Simulation summary

Task: estimate the r²SCAN result for the ordered Ga$_{0.5}$Al$_{1.5}$O$_3$ (101) surface (P$\bar{1}$, no. 2) (GaAl-terminated, with 2 O beneath, from the bulk band edges).
Answer: surface EA 3.56 eV

Q: What does r²SCAN give for LaPd$_5$P$_2$ (Immm, no. 71)?
A: The interband part of Im ε(ω) at a photon energy of 0.5 eV is 70, the interband part of Im ε(ω) at a photon energy of 0.75 eV is 37, the interband part of Im ε(ω) at a photon energy of 1 eV is 26, the interband part of Im ε(ω) at a photon energy of 1.25 eV is 22, the interband part of Im ε(ω) at a photon energy of 1.5 eV is 17 and the interband part of Im ε(ω) at a photon energy of 2 eV is 13.

Task: estimate the r2SCAN+U+rVV10 result for VMoO$_5$ (Cm, no. 8).
Answer: valence band edge splitting ΔE$_v$ between spin channels 1.59 eV and E$_{CBM}$(opposite spin) − E$_{CBM}$ 0.30 eV

Task: estimate the r²SCAN result for ZnPtIrO$_6$ (P$\bar{3}$1c, no. 163).
Answer: valence-band separation E$_{v1}$ − E$_{v2}$ within the VBM spin channel 0.00 eV

Task: estimate the r²SCAN result for MgIrPdAl (F-43m).
Answer: electronic density of states N(E$_F$) with SO coupling 0.34 per eV per atom

Task: estimate the r²SCAN result for the LaCoZn$_2$ (001) surface (Cmcm, no. 63) (Zn-terminated, with LaCo beneath).
Answer: surface energy 1.17 J/m^2

Q: What does PET-MAD-S 1.6 (machine-learned potential) give for Mg$_6$ZnSe$_3$Te$_4$ (R3m, no. 160)?
A: The enthalpy of formation is -1.15 eV per atom.

Q: What does r²SCAN give for CoRhTe$_4$ (P2$_1$/c, no. 14)?
A: The Weiss temperature is 265 K.

Q: What does r²SCAN give for P on Si's site next to interstitial O in 4H-SiC (P63mc) (remark: at or just beyond a band edge in HSE06)?
A: The (+1/+2) charge transition level above the VBM is -0.32 eV.

Task: estimate the HSE06 result for Ba$_3$InNb$_2$O$_9$ (P$\bar{3}$m1, no. 164).
Answer: calculated energy band gap 0.00 eV

Task: estimate the HSE06 result for monoclinic ErP$_5$O$_{14}$ (remark: 4f levels left out).
Answer: calculated energy band gap 7.49 eV

Task: estimate the r²SCAN result for Mg2CuAu9 (P4/mmm).
Answer: interband part of Im ε(ω) at a photon energy of 3 eV 10 and interband part of Im ε(ω) at a photon energy of 5 eV 4.5

Task: estimate the LDA (VWN) result for NbPtSSe$_3$ (P3m1, no. 156).
Answer: density of electronic states g(E) within roughly 0.2 eV on either side of the Fermi level 0.453 states/eV per atom

Q: What does r2SCAN+rVV10 shifted to the HSE06 gap give for KIrHCl$_6$ (P1, no. 1)?
A: The refractive index n (λ → ∞) is 2.09, the optical dielectric constant is 4.38, the birefringence Δn at long wavelengths is 0.449, the 589 nm birefringence is 0.679 and the energy at which direct absorption first reaches 1 per micrometre is 1.84 eV.

Task: estimate the r²SCAN result for MgRhAu (Cm).
Answer: CIELAB lightness L* 78, CIELAB red-green coordinate a* 1, color parameter b* 1 and chroma in the CIE L*a*b* colour space 2

Task: estimate the r2SCAN+rVV10 result for the monoclinic Ga$_2$O$_3$ (100)/MgO (100) interface.
Answer: work of interfacial separation 2.06 J/m^2, minimum atom–atom distance between film and substrate 2.05 Å and interface dipole Δ 1.34 eV

Task: estimate the r²SCAN result for N on O's site next to a vacancy of La in hexagonal La2O3 (P-3m1) (remark: N_O–v_La(+4) may not be converged).
Answer: (+2/+4) charge transition level above the VBM 0.83 eV

Q: What does r²SCAN give for Sr$_2$CaRhO$_6$ (P2$_1$/c, no. 14) (600 K)?
A: The median mean free path Λ of thermal energy carriers is 12 nm, the median group speed of heat-conducting phonon modes is 2.9 km s⁻¹ and the κ-weighted median phonon relaxation time is 3.3 ps.

Q: What does r2SCAN+rVV10 give for Sr$_2$PtSb$_2$ (C2/m, no. 12)?
A: The DOS at the Fermi level is 0.52 per eV per atom.

Task: estimate the r2SCAN+U+rVV10 result for NiClF3 (P1).
Answer: electron effective mass at 15° from the b axis 9.7 mₑ and effective electron mass at 5° to the [10$\bar{1}$] direction 18 mₑ

Task: estimate the r²SCAN result for CaFe2O4-type NaRu$_2$O$_4$ (NSP calculation).
Answer: calculated energy band gap 0.00 eV

Task: estimate the r²SCAN result for Ti$_6$SnN (R$\bar{3}$m, no. 166).
Answer: interband part of Im ε(ω) at a photon energy of 3 eV 12 and interband part of Im ε(ω) at a photon energy of 5 eV 8.2

Task: estimate the HSE06 result for the (010) surface of ScBi2S4Cl (C2/m) (7.8 Å film).
Answer: calculated E$_g$^dir 2.650 eV

Q: What does B3LYP give for phenakite (Be$_2$SiO$_4$)?
A: The calculated energy band gap is 8.20 eV.
In experiments on it, the band gap is 8.5 eV (single crystal, 300 K, estimate from VUV reflection and luminescence excitation spectra).

Q: What does HSE06+SOC give for In$_{0.875}$Ga$_{0.125}$As$_{0.8125}$P$_{0.1875}$/InAs$_{1-x}$P$_x$ (x = 0.75), strained to In$_{0.6875}$Ga$_{0.3125}$As (001)?
A: The conduction-band offset (InAs$_{0.25}$P$_{0.75}$ minus In$_{0.875}$Ga$_{0.125}$As$_{0.8125}$P$_{0.1875}$) is 0.257 eV, the valence-band offset (In$_{0.875}$Ga$_{0.125}$As$_{0.8125}$P$_{0.1875}$ minus InAs$_{0.25}$P$_{0.75}$) is 0.265 eV, the calculated E$_g$(In$_{0.875}$Ga$_{0.125}$As$_{0.8125}$P$_{0.1875}$) is 0.538 eV and the calculated E$_g$(InAs$_{0.25}$P$_{0.75}$) is 1.060 eV.

Task: estimate the r2SCAN+rVV10 result for C$_{14}$H$_{14}$BrN (P$\bar{1}$, no. 2).
Answer: m$_e$* 3.30 mₑ

Task: estimate the MS1 result for Si$_3$Sb$_4$ (Fd$\bar{3}$m, no. 227).
Answer: cell volume per atom 25.9 Å³/atom

Task: estimate the r2SCAN+rVV10 and r2SCAN result for Se3S2 (Cc) (remark: signs depend on the cell's orientation).
Answer: piezoelectric constant e$_{11}$ -0.06 C/m2, piezoelectric constant e$_{12}$ -0.03 C/m2, piezoelectric constant e$_{13}$ -0.04 C/m2, piezoelectric constant e$_{15}$ -0.02 C/m2, piezoelectric constant e$_{24}$ -0.02 C/m2 and piezoelectric constant e$_{26}$ -0.01 C/m2

Q: What does r2SCAN+rVV10 with HSE06 band edges give for the In$_{\mathrm{Ge}}$ defect in rhombohedral GeTe (remark: further charges may be stable)?
A: The no. of unpaired e⁻ (charge 0) is 1 and the no. of unpaired e⁻ (charge -1) is 0.00.

Q: What does r²SCAN give for ScRh$_2$Sb (Fm$\bar{3}$m, no. 225)?
A: The reflectance (λ = 450 nm) is 50 %, the reflectance (λ = 550 nm) is 39 %, the reflectance (λ = 633 nm) is 40 % and the reflectance (λ = 650 nm) is 40 %.

Task: estimate the r²SCAN result for La$_2$Rh$_2$AuSi$_3$ (Amm2, no. 38).
Answer: ω$_p$ 3.24 eV, Fermi-surface rms average of v$_F$ 3.81 ×10⁵ m/s, bulk resistivity × electron mean free path 20.5 ×10⁻¹⁶ Ω m², min. plasma freq. 2.82 eV, highest plasma frequency ω$_p$ in any direction 3.72 eV and best-axis ρλ 19.9 ×10⁻¹⁶ Ω m²

Q: What does r2SCAN+U give for Cu$_2$NiO$_4$ (C2/c, no. 15) (300 K)?
A: The phononic part of the thermal conductivity for heat flow along the crystallographic a axis is 7.3 W m⁻¹ K⁻¹, the lattice thermal conductivity along the b axis is 8.8 W m⁻¹ K⁻¹ and the LTC along the c-axis is 7.5 W m⁻¹ K⁻¹.